Computed values

DD-r²SCANH with spin-orbit coupling run on aluminum tantalate [I4₁md] finished: excess of the least direct gap over the band gap by DD-r2SCANH = 0.01 eV
DFT-LDA run on Au2Pb [Fd-3m] finished: bulk modulus = 129 GPa
HSEsol run on Al₂PAs [P3m1] finished: calculated smallest direct gap = 2.849 eV
r²SCAN run on Pt₂Cu₃ [P3̄m1] finished: lowest optical phonon at the zone centre (negative if imaginary) = 89.28 cm⁻¹
BLYP run on InCuS2 [P3m1] finished: volume = 22 Å³ per atom [observed: InCuS2 (I-42d): volume = 21.04 Å³/atom (diffraction)]
r²SCAN run on YMn₂H₆ [F4̄3m] finished: formation energy = -0.4 eV per atom
r²SCAN run on LiPd [P6̄m2] finished: resistivity at 300 K = 3 μΩ cm
r²SCAN+rVV10 run on ZnInGaO4 [R3m] (remark: without LO-TO splitting) finished: highest zone-center phonon frequency = 655 cm⁻¹
r²SCAN run on BaZn(CO₃)₂ [R3̄] finished: hole self-trapping energy = 1.12 eV, depth of the self-trapped hole's level = 2.53 eV
r²SCAN+rVV10 run on CsMgSbAs [I4/mmm] finished: net magnetic moment = 0.0 μB per atom
linear response in PBEsol run on LaThBeSi3 [Imm2] finished: electron-phonon coupling λ = 0.23
r²SCAN run on MgAu₃ [I4/mmm], (114) facet finished: work function = 4.7 eV